AlB2-type magnesium diboride in P6/mmm, no. 191, external pressure of 5 GPa | WC | frequency of the lowest Γ-point optical mode (negative values denote imaginary frequencies) 363.8 1/cm
SnGeO₂ in Pmn2₁, no. 31 | rVV10 | frequency of the lowest Γ-point optical mode (negative values denote imaginary frequencies) 30.79 1/cm
CsSb₂Se₆ in Fd3̄m, no. 227 | SevenNet-0 (machine-learned potential) | frequency of the lowest Γ-point optical mode (negative values denote imaginary frequencies) -46.19 1/cm
LaAuGa in P63/mmc | PBEsol | frequency of the lowest Γ-point optical mode (negative values denote imaginary frequencies) 56.89 1/cm
Cd₂HgSeTe₂ in I4̄m2, no. 119 | PET-OMAD-S (machine-learned potential) | frequency of the lowest Γ-point optical mode (negative values denote imaginary frequencies) 21.08 1/cm
magnesite (magnesium carbonate), external pressure of 9 GPa | PBEsol | frequency of the lowest Γ-point optical mode (negative values denote imaginary frequencies) 222.8 1/cm | average lattice thermal conductivity at 300 K 22.46 W/(m·K) | lattice contribution to the thermal conductivity normal to the c axis at 300 K 22.36 W/(m·K) | κL,c(300 K) 22.66 W/(m·K) | average lattice thermal conductivity of the isotopically pure crystal at 300 K 22.87 W/(m·K) [measured: MgCO3 (R-3c): thermal conductivity = 7.95 W/(m K) (polycrystal, 99% dense, 308 K, measured on a machined disk); MgCO3 (magnesite, R-3c) at ambient pressure: thermal conductivity = 5.83 W/(m K)]
AgCu₂In in P6̄m2, no. 187 | PBEsol | frequency of the lowest Γ-point optical mode (negative values denote imaginary frequencies) 87.09 1/cm
wurtzite CdTe in P63mc, at 4.5 GPa | PBEsol | frequency of the lowest Γ-point optical mode (negative values denote imaginary frequencies) 15.88 1/cm